Simulation summary

According to HSE06+SOC, conduction electrons in K2O3Ti in Cmcm, no. 63 has a highest power factor over relaxation time (300 K) of 7.5 ×10¹⁰ W/(m K² s), a highest power factor over relaxation time (600 K) of 18 ×10¹⁰ W/(m K² s) and a highest power factor over relaxation time (900 K) of 24 ×10¹⁰ W/(m K² s). According to DFT-PBEsol, chalcopyrite BeN2Si has a lowest optical phonon at the zone centre (negative if imaginary) of 433.2 cm⁻¹. At the DFT (r2SCAN) level, NiPtY2 in P2_1/m, no. 11 shows an interband ε2 (0.5 eV) of 46, an interband ε2 (0.75 eV) of 47, an interband ε2 (1 eV) of 32, an interband ε2 (1.25 eV) of 29, an interband ε2 (1.5 eV) of 25 and an interband ε2 (2 eV) of 17. According to hybrid DFT (HSE06), a (001) slab of CdF6Zr in Fm-3m, no. 225 (16.9 Å film) has a theoretical smallest direct gap of 7.800 eV. According to DD-PBE0, Ag2Cl6Sn in R-3, no. 148 (-2% biaxial strain in the (0001) plane) has a theoretical band gap of 3.94 eV. According to r2SCAN+rVV10, amorphous 75ZrO2–25Ta2O5 (mol%) (remark: a learned potential made the glass) has a harmonic heat capacity (100 K) of 0.147 J/(g K), a harmonic heat capacity (150 K) of 0.226 J/(g K), a harmonic heat capacity (200 K) of 0.287 J/(g K), a harmonic heat capacity (250 K) of 0.334 J/(g K), a harmonic heat capacity (300 K) of 0.368 J/(g K) and a harmonic heat capacity (400 K) of 0.411 J/(g K). According to DFT (r2SCAN), Ba3Ca5Sr4 in P-1, no. 2 has a shear modulus of 5.5 GPa, a Young's modulus of 14.1 GPa, a Poisson ratio of 0.29, a density of 2.47 g/cm³, a hydrostatic bulk modulus of 11.0 GPa and a universal anisotropy index of 1.7. According to r2SCAN+rVV10 with HSE06 band edges, Ia-3 AgSbF6(110) with a Pm-3m HoRh(110) overlayer (remark: this method failed a lab check: a barrier's change between two metals on one substrate; 4f levels left out) has an electron barrier of -0.07 eV and a hole barrier of 3.41 eV. According to DFT (r2SCAN), Mg4Ni2Ga3 in C2/m (remark: metallic, and in good metals electrons carry most of the heat) has a bulk over shear modulus of 1.81, a longitudinal sound speed of 5.20 km/s, a transverse sound speed of 2.93 km/s, a mean sound speed of 3.26 km/s, a Debye temperature of 381 K and a minimum lattice thermal conductivity of 0.95 W/(m K). According to DFT (r2SCAN), a (001) slab of ordered BeSnAs0.5P1.5 in C2, no. 5 (terminated by half a layer of As, with Sn beneath, from the bulk band edges) has a surface ionization energy of 4.84 eV. At the DFT (r2SCAN) level, antiperovskite Ca3BiN in Pm-3m shows an electrons per atom (filled shells, Bi 6s) of 1.8, a band centre from the valence band top (filled shells, Bi 6s) of -10.52 eV, an electrons per atom (filled shells, Bi 6p) of 4.9, a band centre from the valence band top (filled shells, Bi 6p) of -2.00 eV, an electrons per atom (filled shells, N 2p) of 4.9 and a band centre from the valence band top (filled shells, N 2p) of -1.66 eV. At the DFT (r2SCAN) level, Hf5Ga2C3 in R-3m shows a bulk modulus of 161 GPa. According to hybrid DFT (HSE06), CsF8Rb2U in I-4m2, no. 119 has a theoretical least direct gap of 3.40 eV. According to DFT (r2SCAN), CaCo4LaSi2 in P-6m2, no. 187 has an elastic constant (C11) of 232 GPa, an elastic constant (C12) of 92.2 GPa, an elastic constant (C13) of 24.2 GPa, an elastic constant (C33) of 138 GPa and an elastic constant (C44) of 13.7 GPa. At the DFT (r2SCAN) level, MgRhCu2 in P4/mmm shows an elastic constant (C11) of 168 GPa, an elastic constant (C12) of 131 GPa, an elastic constant (C13) of 120 GPa, an elastic constant (C33) of 187 GPa, an elastic constant (C44) of 90.5 GPa and an elastic constant (C66) of 81.1 GPa. At the hybrid DFT (HSE06) level, CoPO in P213 shows a volume of 10.3 Å³ per atom. According to HSE06+SOC, N2ScY in R-3m, no. 166 has a undoped conductivity over relaxation time (600 K) of 0.00079 ×10¹⁸ per Ω m s and a undoped conductivity over relaxation time (900 K) of 0.033 ×10¹⁸ per Ω m s. At the DFT (r2SCAN) level, Ni3Cd2Sn in Cm shows a net moment of 0.00 μB per atom. According to r2SCAN+rVV10, C8H12F6N3P in P-1, no. 2 has an electron mass (at 24° from [01−1]) of 4.0 m_e and an electron mass (at 4° from [111]) of 7.8 m_e. According to r2SCAN+rVV10, amorphous 80.2In2O3–19.8SnO2 (mol%) (remark: a learned potential made the glass) has a density of 6.805 g/cm³, a Young's modulus of 107.238 GPa, a mean coordination of the cations of 5.628, a mean bond length of 2.147 Å and a formation energy of -1.778 eV/atom. At the DFT (r2SCAN) level, Ca2Ge4IrPt in Amm2, no. 38 shows a plasma frequency of 4.65 eV, a rms Fermi velocity of 6.87 ×10⁵ m/s, a resistivity times mean free path of 16.1 ×10⁻¹⁶ Ω m², a lowest plasma frequency of 4.07 eV, a highest plasma frequency of 5.08 eV and a resistivity times mean free path along best axis of 14.0 ×10⁻¹⁶ Ω m². At the DFT (r2SCAN) level, Ga2MnV in P4/mmm, no. 123 shows a reflectance (450 nm) of 42 %, a reflectance (550 nm) of 46 %, a reflectance (633 nm) of 47 % and a reflectance (650 nm) of 47 %. At the r2SCAN+rVV10 with HSE06 band edges level, the P6_3mc CdS(10-10)/Pnma SrH2(100) heterointerface shows a valence offset (film less substrate) of -0.07 eV and a conduction offset (film less substrate) of -2.09 eV. According to r2SCAN+rVV10, C26H32F2S2 in P-1, no. 2 has an electrons per atom (filled shells, C 2p) of 2.9, a band centre from the valence band top (filled shells, C 2p) of -5.26 eV, an electrons per atom (filled shells, H 1s) of 0.7, a band centre from the valence band top (filled shells, H 1s) of -5.65 eV, an electrons per atom (filled shells, S 3p) of 3.8 and a band centre from the valence band top (filled shells, S 3p) of -3.77 eV. According to r2SCAN+D3(BJ), Hf2Se4TaTe2 in C2/m, no. 12 has an energy of formation of -1.11 eV per atom. According to PBEsol+SOC, AuIn3Nd in I4mm, no. 107 has a density of states within about 0.2 eV of the Fermi level of 1.307 states/eV per atom, a largest spin moment on one atom of 3.196 μB and a largest orbital moment on one atom, in size of 2.083 μB. According to DFT (r2SCAN), MgAuO2 in Cmmm has a shear modulus of 59.3 GPa, a Young's modulus of 157 GPa, a Poisson ratio of 0.32, a density of 8.77 g/cm³, a hydrostatic bulk modulus of 145 GPa and a universal anisotropy index of 2.7. According to DFT (r2SCAN), AsCu4P2Sr in P4/mmm, no. 123 has a states at the Fermi level per eV per atom of its element (Sr 4d) of 0.15, a states at the Fermi level per eV per atom of its element (Cu 3d) of 0.17, a states at the Fermi level per eV per atom of its element (As 4s) of 0.021, a states at the Fermi level per eV per atom of its element (As 4p) of 0.61 and a states at the Fermi level per eV per atom of its element (P 3p) of 0.36. At the r2SCAN+rVV10 with HSE06 band edges level, a N-on-Te substitution (NTe) in ordered Sn0.5Ge0.5Te in R3m, no. 160 (site 3a at 0 0 0.78, in the growth that favours it most) shows a formation energy with Fermi level in mid gap of 2.15 eV. At the r2SCAN+U level, spinel Co3O4 shows a volume of 9.4 Å³ per atom. Experiment gives Co3O4 (Fd-3m) a volume of 9.43 Å³/atom (301 K, diffraction). At the r2SCAN+U level, Cu3O4Ti in C2/m, no. 12 shows a log moment slope with log volume of 0.23 and a hydrostatic bulk modulus of 75.6 GPa. According to r2SCAN+rVV10, C7H5ClN4 in P-1, no. 2 has a nearest neighbours (C–H) of 1.08 Å, a nearest neighbours (C–N) of 1.32 Å, a nearest neighbours (N–N) of 1.33 Å and a nearest neighbours (C–Cl) of 1.73 Å.